Calculated properties

[vdW-DF] FeIr₂Pd in R3̄m, (112̄0)-oriented surface, slab thickness = 6.7 Å: total magnetic moment per atom = 0.69 μ_B/atom
[HSE06 + SOC] Ba2SiP2 in P21/c: intrinsic Seebeck coefficient along the direction of highest electrical conductivity at 600 K = -359 μV/K, intrinsic Seebeck coefficient along the direction of highest electrical conductivity at 900 K = -271 μV/K, undoped Seebeck coefficient along the second-best conducting direction at 600 K = 111 μV/K, undoped Seebeck coefficient along the second-best conducting direction at 900 K = -414 μV/K, undoped Seebeck coefficient along the third-best conducting direction at 600 K = -462 μV/K, undoped Seebeck coefficient along the third-best conducting direction at 900 K = 36 μV/K
[r2SCAN+rVV10 and r2SCAN] Se₂S in P2₁: centre of the most intense infrared absorption band = 329 cm^-1, intensity of the strongest infrared line = 61.0 km/mol, ΣI_IR = 149 km/mol, highest polar LO phonon frequency = 352 cm^-1
[r2SCAN meta-GGA] MgNi2Sn4 in R-3m: worst-axis resistivity scaling figure of merit ρ_0 × λ = 24.9 ×10⁻¹⁶ Ω m²
[DFT (PBEsol)] Mo₄AlSnC₂ in P6̄m2: lowest Γ-point phonon frequency excluding acoustic modes (imaginary reported as negative) = 58.64 cm^-1, phonon contribution to the basal-plane electrical resistivity at room temperature = 28.59 uOhm cm, c-axis electron-phonon resistivity at room temperature = 120.7 uOhm cm, EPC constant λ = 0.798, electronic MFP λ_e (T = 300 K) = 2.599 nm
[r2SCAN meta-GGA] Sc₇Rh₂Te₂ in Imm2: total magnetic moment per atom = 0.00 μ_B/atom
[r2SCAN+rVV10 with HSE06 band edges] cubic ZrN(100) contact on orthorhombic Ca₃GeO(121) (remark: this method failed a lab check: a barrier's change between two metals on one substrate): electron barrier height = 0.780 eV, hole barrier height = -0.170 eV
[r2SCAN meta-GGA] Ni(C₄H₆N₈)(N₃)₂ in P1̄: V/N = 10.2 Å^3/atom [measured: volume = 10.23 Å³/atom (293 K, diffraction)]
[r2SCAN meta-GGA] Sr₂Pt₄GaSi₃ in P4̄m2: abs(C_Q) for Ga = 8.92 MHz, highest zero-field quadrupole resonance frequency of the Ga nuclei = 4.46 MHz
[r2SCAN meta-GGA] SrB₅O₇F₃ in Cmc2₁, temperature: 600 K: 90% thermal conductivity accumulation frequency = 721 cm^-1
[PET-OMat-S+D3(BJ) (machine-learned potential)] B₂Ga₄As₃Sb₃ in P3m1 (remark: without LO-TO splitting): highest Γ-point phonon frequency = 551 cm^-1
[r2SCAN meta-GGA] Nb₃C₂As in P6₃/mmc: bare plasma frequency ω_pl = 4.61 eV, v_F,rms = 3.98 ×10⁵ m/s, figure of merit ρ_0λ = 10.7 ×10⁻¹⁶ Ω m², ω_p,min = 4.41 eV, maximum Drude plasma frequency = 4.98 eV, resistivity–mean free path product along the best axis = 10.3 ×10⁻¹⁶ Ω m²
[r2SCAN meta-GGA] Mg₃PdCu in Cmcm: imaginary part of the interband dielectric function at 0.5 eV = 81, imaginary part of the interband dielectric function at 0.75 eV = 23, imaginary part of the interband dielectric function at 1 eV = 8.6, imaginary part of the interband dielectric function at 1.25 eV = 6.5, imaginary part of the interband dielectric function at 1.5 eV = 8.7, imaginary part of the interband dielectric function at 2 eV = 11
[r2SCAN meta-GGA] Al2CS in I-42d: mass density = 2.68 g/cc, ΔE vs. competing phases = -21 meV per atom, atomization energy per atom = 5.16 eV/atom
[r2SCAN meta-GGA] BiAlO₃ in P4mm: E(VB) − E(VB−1) = 1.53 eV
[r2SCAN meta-GGA] Sr₆Tl₂Ga₉Al₆Ge₃₁ in R32: formation energy per atom = -0.21 eV/atom
[r2SCAN meta-GGA] TbRu₂CP in Cmcm: bulk modulus = 205 GPa
[DFT (PBEsol)] Mg₂Zn₃SSe₄ in R3m: theoretical E_g = 1.53 eV
[r2SCAN meta-GGA] CaMn2B6 in Immm: average Ca Bader charge = 1.38 e, average Mn Bader charge = 0.78 e, average B Bader charge = -0.49 e
[r2SCAN meta-GGA] V₂WMo in Fm3̄m: lowest Γ-point phonon frequency excluding acoustic modes (imaginary reported as negative) = 192.8 cm^-1
[AM05] Hg₃SSe₂ in P3m1: theoretical E_g = 0.00 eV
[r2SCAN meta-GGA] LaZrPd₂ in P4/mmm: V/N = 21.6 Å^3/atom
[r2SCAN meta-GGA] NaLa₂RuO₆ in P2₁/c: rms vibrational amplitude of sodium along a single axis at T = 0 K = 0.056 Å, rms vibrational amplitude of lanthanum along a single axis at T = 0 K = 0.035 Å, rms vibrational amplitude of ruthenium along a single axis at T = 0 K = 0.031 Å, rms vibrational amplitude of oxygen along a single axis at T = 0 K = 0.059 Å
[r2SCAN+rVV10] 1L-BiOCl/1L-SiH: E_b = 7.84 meV/Å^2, interface spacing = 2.61 Å, interface dipole = -0.0231 eV
[r2SCAN+rVV10] Ba₂ZnBiSb in Cmc2₁: average Ba Bader charge = 1.27 e, average Zn Bader charge = 0.14 e, average Bi Bader charge = -1.30 e, average Sb Bader charge = -1.38 e
[rev-vdW-DF2] Rb₃Cs₃Cd₆AsP₅ in P31m, -2.25% uniaxial deformation along [11̄00]: theoretical E_g = 0.00 eV
[r2SCAN meta-GGA] Ca₂OSe in Pmmm: V/N = 20.2 Å^3/atom
[r2SCAN meta-GGA] KPdF5 in C2/c: electron density-of-states effective mass = 5.6 m_e, effective density of states at the conduction band edge at room temperature = 3.3e+20 cm^-3, energy separation between the two lowest conduction bands = 1.46 eV, hole effective mass m_p* = 23 m_e, hole DOS mass m_dh = 15 m_e, effective valence band density of states (300 K) = 1.5e+21 cm^-3
[r2SCAN meta-GGA] Sr2ZnSbO6 in P21/c: EFG tensor eigenvalue V_zz for Sr = -2.99 ×10²¹ V/m², asymmetry parameter of the electric field gradient at Sr = 0.07, abs(C_Q) for Sr = 22.0 MHz, highest zero-field quadrupole resonance frequency of the Sr nuclei = 3.67 MHz, EFG tensor eigenvalue V_zz for Zn = 0.17 ×10²¹ V/m², asymmetry parameter of the electric field gradient at Zn = 0.92
[r2SCAN+rVV10] CsLiPuTe₃ in Cmcm: formation energy per atom = -1.25 eV/atom
[r2SCAN meta-GGA] ScV₆Sn₄ in R3̄m (remark: With all its spins parallel, the crystal lies 40 meV per spin above this order in r2SCAN, which is far more than in the model. So its spins don't follow the model, and none of these values can be relied on): Curie-Weiss temperature θ_CW = 2020 K
[r2SCAN meta-GGA] epsilon-iron monosilicide in P2₁3, Zn-for-Si substitution, 1-in-16 replacement: a = 4.459 Å, mean distance between the dopant and its 13 nearest neighbours = 2.579 Å